Computed values

Within DFT (r2SCAN), CuPtPS2 in Cmc21, No. 36 is found to have a static permittivity of 19.5.

Within DFT-PBEsol, Ba2Ag2S2Se in C2/m (remark: doubtful) is found to have a static permittivity of 13.3.

Na2CdCl4 in Cmmm was studied in r²SCAN+D3(BJ), where its static permittivity equals 5.2.

Rh2O3(II)-type Fe2O3 was studied in PBEsol+U, where its static permittivity equals 31.7. When Fe2O3 (α, R-3c) is measured, the static permittivity is 25 (298 K).

orthorhombic GeS was studied in HSE06+D3 (remark: D3 may have made this false), where its static permittivity equals 17.4. In the lab, GeS (Pnma) shows a static permittivity of 25.1 (along c).

Within r²SCAN and r²SCAN+rVV10, BiSiTe3 in R-3, No. 148 is found to have a static permittivity of 25.0.

Within r²SCAN+U and HSE06, Sr3NiPtO6 in R-3c, No. 167 is found to have a static permittivity of 12.8.

Within DFT (r2SCAN), CsIBr6 in R-3m, No. 166 (fixed CsICl6 cell) is found to have a static permittivity of 13.1.

Within DFT (r2SCAN), Ba(SCN)2 in C2/c, No. 15 is found to have a static permittivity of 7.0.

Within DFT-PBEsol, orthorhombic KAlO2 (+1.6% biaxial (001) strain at constant perpendicular cell length) is found to have a static permittivity of 9.3.

CsSrSiO3(OH) in P21 was studied in r²SCANh, where its static permittivity equals 6.9.

Within DFT (LDA), BeZn2S3 in Imm2 is found to have a static permittivity of 8.4.

Within r²SCAN+U+rVV10 and HSE06, NiCo5O12 in P-1, No. 2 is found to have a static permittivity of 11.8.

RbRhTe2 in R-3m was studied in DFT-PBEsol (remark: doubtful), where its static permittivity equals 18.9.

Ca3BPO3 in P63/mmc, No. 194 was studied in DFT-PBEsol, where its static permittivity equals 14.8.

chalcopyrite ZnSiP2 in I-42d, No. 122 (-3% [110] uniaxial strain) was studied in DFT (r2SCAN), where its static permittivity equals 11.2. Measurements on unstrained ZnSiP2 (I-42d) find a static permittivity of 11.2.